Values from experiment

Measurements on C3H4O (P-1, 48 atoms per cell, 173 K, diffraction) yield a unit cell volume of 428 Å³.
By experiment, one obtains for RbUO3 (cubic perovskite, Pm-3m, 5 atoms per cell) a unit cell volume of 81 Å³.
Measurements on Ni11As8 (maucherite, P41212, Z = 4) yield a unit cell volume of 1030 Å³.
By experiment, one obtains for Ho2Pd2Pb (P4/mbm, 10 atoms per cell, polycrystal, powder XRD) a unit cell volume of 217 Å³.
By experiment, one obtains for KF(HF)3 (R-3c, hexagonal axes, Z = 6, 173 K) a unit cell volume of 569 Å³.
By experiment, one obtains for ErH2 (β (fluorite), Fm-3m, Z = 4, 300 K) a unit cell volume of 135 Å³.
Measurements on C4H9O2N3 (Pna21, Z = 4, 290 K, diffraction) yield a unit cell volume of 609 Å³.
By experiment, one obtains for Gd2CuO4 (tetragonal, I4/mmm, Z = 2) a unit cell volume of 179 Å³.
Measurements on Si3N4 (α, P31c, 28 atoms per cell, wool, X-ray diffraction) yield a unit cell volume of 292 Å³.
By experiment, one obtains for ZnSiN2 (Pna21, 16 atoms per cell, powder XRD) a unit cell volume of 166 Å³.
By experiment, one obtains for Cs (bcc, Im-3m, 2 atoms per cell, 298 K) a unit cell volume of 230 Å³.
Measurements on YPt3 (Pm-3m, Z = 1, diffraction) yield a unit cell volume of 67 Å³.
Measurements on Ni (Fm-3m, 4 atoms per cell, diffraction) yield a unit cell volume of 44 Å³.
Measurements on V3As (Cr3Si type, Pm-3n, 8 atoms per cell) yield a unit cell volume of 106 Å³.
Measurements on KVP2O7 (P21/c, 44 atoms per cell, diffraction) yield a unit cell volume of 581 Å³.
By experiment, one obtains for ZrCr2 (C14, P63/mmc, Z = 4) a unit cell volume of 186 Å³.
Measurements on Re (P63/mmc, 2 atoms per cell, 295 K, x-ray diffraction) yield a unit cell volume of 29 Å³.
By experiment, one obtains for Dy3GaFeSe7 (P63, 24 atoms per cell, 293 K, diffraction) a unit cell volume of 554 Å³.
Measurements on Cs3Cr2Cl9 (P63/mmc, Z = 2, single crystal, 296 K, single-crystal X-ray diffraction) yield a unit cell volume of 811 Å³.
Measurements on VP (P63/mmc, Z = 2, powder X-ray diffraction) yield a unit cell volume of 54 Å³.
By experiment, one obtains for Ba2LiReO6 (Fm-3m, Z = 4, single crystal, single-crystal diffraction) a unit cell volume of 536 Å³.
By experiment, one obtains for USi2Ru2 (I4/mmm, 10 atoms per cell, diffraction) a unit cell volume of 164 Å³.
By experiment, one obtains for CoP3 (skutterudite, Im-3, Z = 8) a unit cell volume of 458 Å³.
By experiment, one obtains for KNaMoO2F4 (alloy, P4/nmm, Z = 2, 100 K, single-crystal X-ray diffraction) a unit cell volume of 290 Å³.